Simulation summary

Calculations on Hf2TaC2N in P-3m1 with DFT-PBEsol yield a D(E) averaged from about 0.2 eV below to about 0.2 eV above EF of 0.249 states/eV per atom, a G_VRH of 202.7 GPa, an isotropic Young's modulus in the Voigt–Reuss–Hill (VRH) scheme of 492.5 GPa, an elastic stiffness c11 of 546.1 GPa, an elastic stiffness c12 of 139.7 GPa and an elastic stiffness c13 of 176.1 GPa.

Calculations on L12 Pt3In with DFT-PBEsol yield an electron-phonon interaction constant lambda of 0.398 and an electron mean free path at 300 K of 5.775 nm.

With Boltzmann equation in PET-MAD, on a structure that the potential relaxed and DFT didn't, we obtain for the sodium copper rhodium oxide NaCuRh2O4 in P-3m1 (temperature: 300) a relative coherence contribution to the lattice thermal conductivity at 300 K (BTE, machine-learned potential) of 1 %, a four-phonon scattering fraction for heat-carrying phonons at 300 K (BTE, MLIP) of 7 % and a phonon mean free path at which the normalized cumulative κL reaches 0.5 (BTE with an MLFF, T = 300 K) of 55.2 nm.

With r²SCAN+rVV10, we obtain for RbNaSb2O6 in C2/m a compression modulus of 54 GPa.

Calculations on the lithium lanthanum titanium oxide LiLaTiO4 in I4mm with DFT-HSE06 yield an average volume per atom of 13 Å³/atom. When LiLaTiO4 (P4/nmm) is measured, the volume is 12.28 Å³/atom (diffraction).

With DFT-PBEsol, we obtain for the Ti-Cd compound Ti2Cd in I4/mmm an a-axis length of 2.817 Å, a unit cell dimension c of 13.32 Å, a mass per unit volume of 6.541 g/cc, an average nearest-neighbour interatomic distance of 2.799 Å, a minimum distance from Ti to its nearest neighbors of 2.790 Å and a maximum distance from Ti to its first-shell neighbors of 3.083 Å. Experimentally, it has a = 2.865 Å (C11b).

Calculations on the Sc-Pt-Ga compound ScPtGa in Pnma with r²SCAN+rVV10 yield a mass per unit volume of 10.05 g/cc, an energy above the convex hull of competing phases of -80 meV/atom, a cohesive energy of the solid of 5.60 eV per atom and a DOS(EF) of 0.42 per eV per atom.

With r²SCAN+rVV10, we obtain for EuTe in F-43m a mass per unit volume of 4.80 g/cc, an energy above the convex hull of competing phases of 426 meV/atom and a cohesive energy of the solid of 4.00 eV per atom. When EuTe (rock salt, Fm-3m) is measured, the density is 6.45 g/cm³.